DFT results

orthorhombic MnLuAsSe in Pmmn by DFT (r2SCAN) → density ρ 7.28 g cm⁻³, cohesive energy (E_coh) 4.50 eV per atom
tetragonal Be2ScSi2 in I4/mmm by DFT (r2SCAN) → magnetic moment per atom 0.0 μB per atom
TiAl2 in Cmcm by DFT (LDA) → DOS within ~0.2 eV of EF 0.709 states/eV per atom
orthorhombic ZnRh2La in Cmcm by DFT (r2SCAN) → density ρ 9.26 g cm⁻³, cohesive energy (E_coh) 4.57 eV per atom, DOS at the Fermi level 0.66 per eV per atom
monoclinic Bi2SnFr2 in C2/m by hybrid DFT (HSE06) → computed E_gap 0.0 eV
RbFeMo2O8 in P-3m1 by r2SCAN+U → ΔHf -2.0 eV per atom
monoclinic Nb4Na2O11 in Cm by DFT (r2SCAN) → V/N 12 A^3/atom; vs lab value: Nb4Na2O11 (C2/c): volume 12.01 Å³/atom (diffraction)
orthorhombic AlKCsF5 in Pmmm by DFT (r2SCAN) → V/N 18 A^3/atom
Na4TaO4Cl in C2/c by DFT (PBE) → V/N 16 A^3/atom
rhombohedral Ni3Cd2F12 in R-3 by r2SCAN+U → density ρ 4.93 g cm⁻³, energy above the convex hull of competing phases 10 meV/atom
rhombohedral TiKO2 in R-3m by DFT (PBEsol) → magnetic moment per atom 0.0 μB per atom
cubic RuMg2H6 in Fm-3m by r2SCAN+rVV10 → magnetic moment per atom 0.0 μB per atom
orthorhombic VTaS5 in Pmm2, two-dimensional structure, 1 layer by PBE+D3(BJ) → cleaving energy 0.3 J/m2
β-SiC, at 8 GPa by PET-OMAD-S (machine-learned potential) → arithmetic mean of the Voigt and Reuss shear moduli 178.7 GPa, isotropic Young's modulus in the Voigt–Reuss–Hill (VRH) scheme 430.9 GPa, second-order elastic constant C11 401.4 GPa, second-order elastic constant C12 165.1 GPa, second-order elastic constant C44 235.9 GPa, νH 0.205; vs lab value: SiC (3C, F-43m): Poisson's ratio 0.17 (298 K, isotropic aggregate average from single-crystal elastic constants); SiC (3C, F-43m) at ambient pressure: Young's modulus 410 GPa (polycrystal); SiC (cubic, F-43m) at ambient pressure: C11 390 GPa, C12 142 GPa; SiC (zinc blende (3C, beta), F-43m) at ambient pressure: shear modulus 192 GPa (quoted earlier experiment), C44 256 GPa (quoted earlier experiment)
tetragonal Cu2AgPt in I-4m2 by DFT (PBEsol) → lowest optical phonon frequency at Γ (imaginary shown as negative) 134.5 cm-1, e-ph resistivity at room temperature (I ∥ ab) 3.384 μΩ cm, phonon contribution to the c-axis resistivity at room temperature 3.365 μΩ cm, electron-phonon coupling constant λ 0.128, electronic MFP λe (T = 300 K) 29.27 nm
tetragonal Cd3MgSr in I-4m2 by DFT (r2SCAN) → V/N 27 A^3/atom
tetragonal LiBF4 in I-42m by HSEsol → magnetic moment per atom 0.0 μB per atom
orthorhombic Pt3Rb2S4 in Fmmm by r2SCAN+rVV10 → density ρ 6.68 g cm⁻³, energy above the convex hull of competing phases 16 meV/atom, cohesive energy (E_coh) 4.42 eV per atom
trigonal ScLiNaO2F in P3m1 by DFT (r2SCAN) → computed min. direct gap 5.44 eV
tetragonal MoWGeSi3 (110) surface in P4mm, 4.6 Å film by PET-MAD-S 1.6 (machine-learned potential) → surface energy γ 2.1 J/m2
hexagonal Rb2S2 in P-62m by hybrid DFT (HSE06) → computed E_gap 2.7 eV
tetragonal Mn2YbSi2 in I4/mmm by DFT (r2SCAN) → density ρ 6.74 g cm⁻³, energy above the convex hull of competing phases -65 meV/atom, cohesive energy (E_coh) 4.14 eV per atom, DOS at the Fermi level 0.56 per eV per atom
tetragonal ZnNaP in P4/nmm, temperature: 300 by Boltzmann equation in r2SCAN → r²SCAN-calculated mean κph at room temperature 3.14 W/(m K)
tetragonal Ti2CuRu in P4/mmm, on the lattice of RuCuAl2 by DFT (PBEsol) → ρ0λ within the basal plane 9.847 10⁻¹⁶ Ω m², c-axis resistivity scaling figure of merit (ρ0λ) 7.323 10⁻¹⁶ Ω m²